Values from experiment

Cr2SiO4 (Fddd) | lab-measured | bulk modulus 95 GPa